Calculations on CaRbPO4 in P2_1/m with r2SCAN yield a nearest neighbours (P–O) of 1.54 Å, a nearest neighbours (Ca–O) of 2.35 Å and a nearest neighbours (Rb–O) of 2.89 Å.
Calculations on CrSi2 in I4/mmm with r2SCAN yield an absorption of a small sphere in water (400 to 700 nm) of 3.6 μm²/μm³ and an absorption of a small sphere in water (700 to 1350 nm) of 1.5 μm²/μm³.
With LDA, we obtain for Al3PtTi2 in P6_3/mmc (remark: doubtful: it includes the strain energy of another functional's geometry) an energy of formation of -0.7 eV/atom.
Calculations on SnHg3Ba2 in Cm with r2SCAN yield a plasma frequency of 2.41 eV, a rms Fermi velocity of 4.00 ×10⁵ m/s, a resistivity times mean free path of 36.4 ×10⁻¹⁶ Ω m², a lowest plasma frequency of 1.80 eV, a highest plasma frequency of 2.93 eV and a resistivity times mean free path along best axis of 28.2 ×10⁻¹⁶ Ω m².
With r2SCAN, we obtain for Ga2MgSe2Te2 in C2 (+2% biaxial strain parallel to (100), zero out-of-plane strain) (remark: without LO-TO splitting) a top optical phonon of 252 cm-1.
With r²SCAN+rVV10, we obtain for amorphous As–Te–Se (25 at.% As, 15 at.% Te and 60 at.% Se) (remark: a learned potential made the glass) a density of 4.666 g/cm³, a Young's modulus of 15.3 GPa, a mean coordination of 2.27, a mean bond length of 2.472 Å and a formation energy of 0.0220 eV/atom.
With PET-OMat-S (machine-learned potential), we obtain for Hf3Si2 in P4/mbm ((001) biaxial strain, ε = -1%) (remark: without LO-TO splitting) a top optical phonon of 421 cm-1.
Calculations on C8H24N2O4S in P42/nmc with r²SCAN+rVV10 shifted to the HSE06 gap yield a refractive index at long wavelengths of 1.55, an electronic permittivity of 2.42, a refractive index at 589 nm of 1.56, a birefringence at long wavelengths of 0.001, a birefringence at 589 nm of 0.001 and a Abbe number of 80.
With rev-vdW-DF2, we obtain for PtCo4Mn3 in P-4m2 a net moment of 0.3 μB/atom.
With r²SCAN+U, we obtain for Tl2MgPu3O12 in P-1 a nearest neighbours (Pu–O) of 1.83 Å, a nearest neighbours (Mg–O) of 2.05 Å and a nearest neighbours (Tl–O) of 2.67 Å.
With r²SCAN+rVV10, we obtain for C8H12S2 in Cmce a mean on site force constant (C) of 749 N/m, a mean on site force constant (H) of 223 N/m and a mean on site force constant (S) of 260 N/m.
Calculations on Sn2MgK2S6 in C2/m (T = 300 K) with r²SCAN+rVV10 yield a lattice thermal conductivity (a) of 2.9 W/(m K), a lattice thermal conductivity (b) of 2.5 W/(m K) and a lattice thermal conductivity (c) of 1.4 W/(m K).
Calculations on the (001) surface of Ba2MoO4 in I4/mmm with the study of adsorption in HSE06 (starting from r²SCAN's structures) yield an adsorption energy of CO by HSE06 of -0.69 eV.
Calculations on MgTa2O6 in Pbcn with r2SCAN (remark: without LO-TO splitting) yield a top optical phonon of 912 cm-1.
Calculations on Co2ZrSc2 in P4/mbm with r2SCAN yield a Neel temperature of 188 K and a mean field temperature of 392 K.
In experiments on NiDySb (F-43m), the band gap is 0.13 eV (quoted experiment). Calculations on half-Heusler NiDySb (structure from r2SCAN relaxation) with DD-RSH-CAM (remark: 4f levels left out) yield a calculated band gap of 0.2 eV.
With r2SCAN, we obtain for Zr6Hf2ON in Fm-3m (ε_[110] = -0.5%, uniaxial) a density of 8.300 g/cm³, a mean distance to the nearest neighbour of 2.446 Å, a shortest distance from N to its first shell of neighbours of 2.253 Å, a longest distance from N to its first shell of neighbours of 2.262 Å and a mean transverse strain of 0.130 %.
With r²SCAN+rVV10 shifted to the HSE06 gap, we obtain for NaAs2S3 in Cm a calculated onset above band gap of 0.27 eV, an onset of direct absorption at 10 per μm of 3.31 eV, a direct absorption at 589 nm of 0.00 per μm and an efficiency of an ideal solar cell 0.5 μm thick by direct absorption of 7.1 %.
Calculations on GaPtLaN in P4/nmm with PBEsol yield an energy of formation of -1.0 eV/atom.
With r2SCAN, we obtain for Au_{Pd} in PdHf2Sb3 in P-4m2 (sublattice concentration 1/4) a lattice constant a of 3.955 Å, a lattice constant c of 8.548 Å, a mean distance from the doped site to its 8 nearest neighbours of 2.939 Å and a change in volume per atom of 0.717 %.
With r²SCAN+rVV10, we obtain for BiGe5Te4 in I4/mmm a field gradient Vzz (Bi) of -35.5 ×10²¹ V/m², a field gradient's asymmetry (Bi) of 0.00, a quadrupole coupling size (Bi) of 362 MHz and a highest NQR line (Bi) of 60.4 MHz.
With r²SCAN+rVV10, we obtain for K2LiVSe4 in Fddd a volume of 28 Å³/atom.
Calculations on IrSr2Li3O6 in P-1 with r2SCAN yield a Curie Weiss temperature of 12 K.
Calculations on InAlP2(001) covered by Mo2N with r²SCAN with HSE06 band edges (remark: this method failed its lab check) yield an electron barrier of 1.26 eV and a hole barrier of 0.97 eV.
Calculations on holes in YAgOTe in P4/nmm with r²SCAN with spin–orbit coupling yield a Seebeck coefficient at 300 K (doping 1e+18 per cm³) of 438 μV/K, a Seebeck coefficient at 300 K (doping 1e+19 per cm³) of 254 μV/K, a Seebeck coefficient at 300 K (doping 1e+20 per cm³) of 154 μV/K and a Seebeck coefficient at 300 K (doping 1e+21 per cm³) of 72 μV/K.
With r2SCAN, we obtain for SrPd2S4 in P21/m a volume of 21 Å³/atom.
With r2SCAN, we obtain for Ni4SiB in Pnma a states at the Fermi level per eV per atom of its element (Ni 3d) of 0.52, a states at the Fermi level per eV per atom of its element (Si 3p) of 0.26 and a states at the Fermi level per eV per atom of its element (B 2p) of 0.24.
Experiment gives LaCoO3 (perovskite, R-3c) a band gap of 0.8 eV (approximate value). With HSE06, we obtain for LaCoO3 in P4/mbm a calculated smallest direct gap of 2.589 eV and a largest spin moment on one atom of 0.028 μB.
With r²SCAN+rVV10, we obtain for HgPbAg2Br6 in R3 an electron density of states mass of 2.6 m_e, an effective density of conduction states at 300 K of 1e+20 per cm³, a distance to the next conduction band of 1.76 eV, a hole mass of 1.2 m_e, a hole density of states mass of 4.6 m_e and an effective density of valence states at 300 K of 2.4e+20 per cm³.
Calculations on C6H18SSi2 in C2/c with r²SCAN+rVV10 shifted to the HSE06 gap yield a refractive index at 589 nm (nearly perpendicular to the ab plane) of 1.61, a refractive index at 589 nm (along b) of 1.64 and a refractive index at 589 nm (at 5° from a) of 1.68.
Calculations on TiHfPtSe6 in P312 with r²SCAN+rVV10 yield a calculated smallest direct gap of 0.787 eV.
Calculations on VCr2O5 in I4_1/amd with r²SCAN+U yield a nearest neighbours (V–O) of 1.76 Å and a nearest neighbours (Cr–O) of 1.97 Å.